Calculated properties

Formula  Space group  System  Functional  Remark  Result  experiment
Zr4C2SeS  P-6m2  -  r2SCAN  -  energy above hull 2 meV/atom; cohesive energy 6.90 eV/atom; states at Fermi level 0.17 per eV per atom; unenhanced Sommerfeld coefficient 3.12 mJ/(mol K²); density 6.49 g/cm³  -
AgRh5Co6Al4  Cm  -  PBEsol+DMFT  -  electronic heat capacity coefficient γ 242.1 mJ/(mol K²)  -
Rb2BaZn3F12  R-3m, #166  -  r2SCAN  -  energy above hull 12 meV/atom; cohesive energy 3.73 eV/atom; states at Fermi level 0.21 per eV per atom; unenhanced Sommerfeld coefficient 8.8 mJ/(mol K²); density 4.35 g/cm³  -
Mg4NiPt2  R-3m, #166  -  r2SCAN  -  energy above hull 55 meV/atom; cohesive energy 3.86 eV/atom; states at Fermi level 0.37 per eV per atom; unenhanced Sommerfeld coefficient 6.02 mJ/(mol K²); density 7.67 g/cm³; formation energy with spin-orbit coupling -0.565 eV/atom  -
Sc2Ni2Ga  C2/c, #15  -  r2SCAN  -  energy above hull 8 meV/atom; cohesive energy 4.65 eV/atom; states at Fermi level 0.64 per eV per atom; unenhanced Sommerfeld coefficient 7.55 mJ/(mol K²); density 5.84 g/cm³  -
L12 PtNi3  -  (111) slab, 6.2 Å thick film  PBEsol+DMFT  -  electronic heat capacity coefficient γ 113.48 mJ/(mol K²)  -
Al3BN2P2  P-4m2, #115  -  r2SCAN  -  lowest optical phonon at the zone centre (negative if imaginary) 184.3 cm⁻¹; mean linear thermal expansion coefficient at 300 K 3.554 10⁻⁶/K; mean Grüneisen parameter at 300 K 0.766; heat capacity at constant pressure at 300 K 135.36 J/(mol K); entropy at 298.15 K 101.44 J/(mol K)  -
AgAuTe2  P4/mmm, #123  -  r2SCAN  -  energy above hull 79 meV/atom; cohesive energy 2.73 eV/atom; states at Fermi level 0.49 per eV per atom; unenhanced Sommerfeld coefficient 4.60 mJ/(mol K²); density 9.57 g/cm³; formation energy with spin-orbit coupling -0.017 eV/atom  -
CuSiSbS  R3m, #160  -  PBEsol  -  entropy at 298.15 K 124.60 J/(mol K)  -
WFe  Cmmm  -  PBEsol+DMFT  -  electronic heat capacity coefficient γ 7.370 mJ/(mol K²)  -
Sr3RhSb3  C2/m  -  r²SCAN+rVV10  -  energy above hull 107 meV/atom; cohesive energy 3.84 eV/atom; states at Fermi level 0.44 per eV per atom; unenhanced Sommerfeld coefficient 7.28 mJ/(mol K²); density 5.74 g/cm³; formation energy with spin-orbit coupling -0.979 eV/atom  -
ZnVO3  Pnma, #62  -  PBEsol+DMFT  -  electronic heat capacity coefficient γ 28.460 mJ/(mol K²)  -
Y3P2S  P-3m1, #164  -  r2SCAN  -  energy above hull 11 meV/atom; cohesive energy 5.75 eV/atom; states at Fermi level 0.22 per eV per atom; unenhanced Sommerfeld coefficient 3.12 mJ/(mol K²); density 4.46 g/cm³  -
GdNiZn  P-62m, #189  -  r2SCAN  -  energy above hull 6 meV/atom; cohesive energy 3.76 eV/atom; states at Fermi level 0.69 per eV per atom; unenhanced Sommerfeld coefficient 4.86 mJ/(mol K²); density 8.71 g/cm³  -
Hf2ZrPd4Si4  Immm, #71  -  r2SCAN  -  energy above hull 11 meV/atom; cohesive energy 5.76 eV/atom; states at Fermi level 0.16 per eV per atom; unenhanced Sommerfeld coefficient 4.1 mJ/(mol K²); density 9.34 g/cm³; formation energy with spin-orbit coupling -0.899 eV/atom  -
amorphous La0.8Mg0.12Sr0.08O1.278N0.082  -  -  r²SCAN+rVV10  a learned potential made the glass  vibrational entropy at 300 K 3.21 k_B per atom; zero-point energy 48.4 meV/atom  -
ZnInAlS4  I-4, #82  -  r2SCAN  -  isochoric heat capacity (50 K) 40.6 J/(mol K); isochoric heat capacity (100 K) 84.0 J/(mol K); isochoric heat capacity (200 K) 134.4 J/(mol K); isochoric heat capacity (298 K) 153.3 J/(mol K); isochoric heat capacity (600 K) 168.7 J/(mol K); isochoric heat capacity (1000 K) 172.2 J/(mol K)  -
NiRhSi  Pnma, #62  -  r2SCAN  -  energy above hull 0.0 meV/atom; cohesive energy 5.64 eV/atom; states at Fermi level 0.63 per eV per atom; unenhanced Sommerfeld coefficient 4.47 mJ/(mol K²); density 8.81 g/cm³  -
La2Pt3AgGa4  P-4m2, #115  -  r2SCAN  -  energy above hull 18 meV/atom; cohesive energy 4.85 eV/atom; states at Fermi level 0.59 per eV per atom; unenhanced Sommerfeld coefficient 13.9 mJ/(mol K²); density 10.44 g/cm³; formation energy with spin-orbit coupling -0.924 eV/atom  -
TbAl  Pbcm, #57  -  r2SCAN  -  vibrational entropy (50 K) 9.2 J/(mol K); vibrational entropy (100 K) 26.4 J/(mol K); vibrational entropy (200 K) 53.2 J/(mol K); vibrational entropy (298 K) 71.4 J/(mol K); vibrational entropy (600 K) 105.0 J/(mol K); vibrational entropy (1000 K) 130.2 J/(mol K)  -
TiRu2Ni  I-4m2, #119  -  PBEsol+DMFT  -  electronic heat capacity coefficient γ 12.860 mJ/(mol K²)  -
MnCo3B4  Pm, #6  -  r2SCAN  -  energy above hull 56 meV/atom; cohesive energy 5.55 eV/atom; states at Fermi level 0.44 per eV per atom; unenhanced Sommerfeld coefficient 8.32 mJ/(mol K²); density 7.30 g/cm³  -
TiPd14In  P4/mmm  -  r2SCAN  -  energy above hull 31 meV/atom; cohesive energy 4.33 eV/atom; states at Fermi level 0.85 per eV per atom; unenhanced Sommerfeld coefficient 32.2 mJ/(mol K²); density 11.32 g/cm³  -
Cr2Ni9Ge  P4/mmm  -  r2SCAN  -  energy above hull 22 meV/atom; cohesive energy 4.45 eV/atom; states at Fermi level 1.02 per eV per atom; unenhanced Sommerfeld coefficient 28.9 mJ/(mol K²); density 8.88 g/cm³  -
YPt2O4  I41/a, #88  -  r2SCAN  -  energy above hull 18 meV/atom; cohesive energy 5.65 eV/atom; states at Fermi level 0.28 per eV per atom; unenhanced Sommerfeld coefficient 4.55 mJ/(mol K²); density 10.71 g/cm³; formation energy with spin-orbit coupling -1.829 eV/atom  -
Hf4PtGa  P4/mcc, #124  -  r2SCAN  -  energy above hull 33 meV/atom; cohesive energy 6.28 eV/atom; states at Fermi level 1.01 per eV per atom; unenhanced Sommerfeld coefficient 14.28 mJ/(mol K²); density 13.74 g/cm³; formation energy with spin-orbit coupling -0.628 eV/atom  -
Ag3RhF8  C222, #21  -  r2SCAN  -  energy above hull 42 meV/atom; cohesive energy 3.20 eV/atom; states at Fermi level 0.25 per eV per atom; unenhanced Sommerfeld coefficient 7.1 mJ/(mol K²); density 4.83 g/cm³  -
Y2MgHf  P4/mmm  -  r2SCAN  -  energy above hull 94 meV/atom; cohesive energy 4.04 eV/atom; states at Fermi level 0.51 per eV per atom; unenhanced Sommerfeld coefficient 4.80 mJ/(mol K²); density 5.76 g/cm³; formation energy with spin-orbit coupling 0.035 eV/atom  -
CoTiF6  R-3, #148  -  r²SCAN+U  -  isochoric heat capacity (50 K) 30.4 J/(mol K); isochoric heat capacity (100 K) 80.0 J/(mol K); isochoric heat capacity (200 K) 137.6 J/(mol K); isochoric heat capacity (298 K) 164.0 J/(mol K); isochoric heat capacity (600 K) 188.8 J/(mol K); isochoric heat capacity (1000 K) 195.2 J/(mol K)  -
amorphous 43.5TiO2–38.8SiO2–17.6Nb2O5 (mol%)  -  -  r²SCAN+rVV10  a learned potential made the glass  vibrational entropy at 300 K 2.06 k_B per atom; zero-point energy 83.4 meV/atom  -
orthorhombic black P  -  -  r²SCAN+rVV10  -  isochoric heat capacity (50 K) 3.6 J/(mol K); isochoric heat capacity (100 K) 9.1 J/(mol K); isochoric heat capacity (200 K) 17.1 J/(mol K); isochoric heat capacity (298 K) 20.7 J/(mol K); isochoric heat capacity (600 K) 23.7 J/(mol K); isochoric heat capacity (1000 K) 24.5 J/(mol K)  heat capacity = 21.2 J/(mol K) (black, 298 K)
AlB2-type CrB2  P6/mmm, #191  -  PBEsol+DMFT  -  electronic heat capacity coefficient γ 18.894 mJ/(mol K²)  Sommerfeld coefficient = 12.99 mJ/(mol K²) (at a low temperature, from the heat capacity, on a single crystal)